DFT results

Mg4NiCu3 (space group P4/mmm) | DFT (r2SCAN) | calculated band gap: 0.0 eV
cubic Ir<sub>2</sub>Si (iridium silicide) (space group Fm-3m) | hybrid DFT (HSE06) | calculated band gap: 0.0 eV
CaY2Sn2 (space group P4/mbm) | hybrid DFT (HSE06) | calculated band gap: 0.0 eV
InN0.933P0.067 (space group P63mc), random alloy | hybrid DFT (HSE06) | calculated band gap: 0.5 eV
MnFe2Si (space group Fm-3m), +2% biaxial strain in the (001) plane | hybrid DFT (HSE06) | calculated band gap: 0.0 eV
LaAsS (space group P21/m) | hybrid DFT (HSE06) | calculated band gap: 0.4 eV
tetragonal Ge<sub>2</sub>N<sub>4</sub>Si (space group I-42d), -1% [001] uniaxial strain | evGW0@PBEsol | calculated band gap: 4.5 eV
TaMo2Si6 (space group C222) | DFT (r2SCAN) | calculated band gap: 0.0 eV
orthorhombic Y-Co-Ga compound Y<sub>2</sub>Co<sub>2</sub>Ga (space group Cmmm) | DFT (r2SCAN) | calculated band gap: 0.0 eV
orthorhombic CNa<sub>5</sub>NiO<sub>5</sub> (space group Pmm2) | hybrid DFT (HSE06) | calculated band gap: 2.9 eV
BaHSeBr (space group Cmc21) | DFT (r2SCAN) | calculated band gap: 3.5 eV
rhombohedral ordered Mg<sub>0.5</sub>Hg<sub>0.5</sub>S<sub>0.75</sub>Se<sub>0.25</sub> (space group R-3m), keeping the Mg<sub>2</sub>Sn<sub>2</sub>S<sub>3</sub>Se lattice | DFT (r2SCAN) | calculated band gap: 0.0 eV
cubic gadolinium gallium garnet (Gd<sub>3</sub>Ga<sub>5</sub>O<sub>12</sub>) (space group Ia-3d) | B3LYP | calculated band gap: 5.3 eV [measured: band gap = 5.7 eV (garnet, 298 K)]
SiGe3Te4I4 (space group P1) | evGW0@r2SCAN | calculated band gap: 1.3 eV
monoclinic C<sub>14</sub>H<sub>11</sub>NO<sub>4</sub> (space group C2/c) | hybrid DFT (HSE06) | calculated band gap: 2.9 eV
tetragonal ordered LiIn<sub>0.5</sub>Ga<sub>0.5</sub>Se<sub>2</sub> (space group I-4), P = 1.5 GPa | PBEsol+D3(BJ) | calculated band gap: 2.0 eV
tetragonal Ca<sub>3</sub>LaFe<sub>4</sub>C<sub>4</sub> (calcium lanthanum iron carbide) (space group I4mm) | HSEsol | calculated band gap: 0.0 eV
triclinic Co(C<sub>4</sub>H<sub>6</sub>N<sub>8</sub>)(N<sub>3</sub>)<sub>2</sub> (space group P-1) | hybrid DFT (HSE06) | calculated band gap: 3.5 eV
triclinic CaP<sub>15</sub> (calcium phosphide) (space group P-1) | r2SCAN+rVV10 | calculated band gap: 0.0 eV
triclinic IrSb<sub>2</sub> (iridium antimonide) (space group P-1) | r2SCAN+D4 | calculated band gap: 0.0 eV [measured: IrSb2 (P21/c): band gap = 0.98 eV (polycrystal, from high-temperature transport measurements)]
monoclinic In<sub>5</sub>AlP<sub>6</sub> (indium aluminum phosphide) (space group Pm), +0.75% (010) biaxial strain | hybrid DFT (HSE06) | calculated band gap: 1.6 eV
trigonal boron monosulfide (BS) (space group P-3m1) | r2SCAN+rVV10 | calculated band gap: 2.3 eV [measured: BS (rhombohedral (r-BS), R-3m): optical gap = 3.1 eV (powder, absorption onset at 400 nm, p-type, UV-vis absorption)]
tetragonal AsLa<sub>2</sub>O<sub>2</sub>PRh<sub>2</sub> (space group P4mm) | DFT (r2SCAN) | calculated band gap: 0.0 eV
(NO)(PF6) (space group R3) | hybrid DFT (HSE06) | calculated band gap: 4.2 eV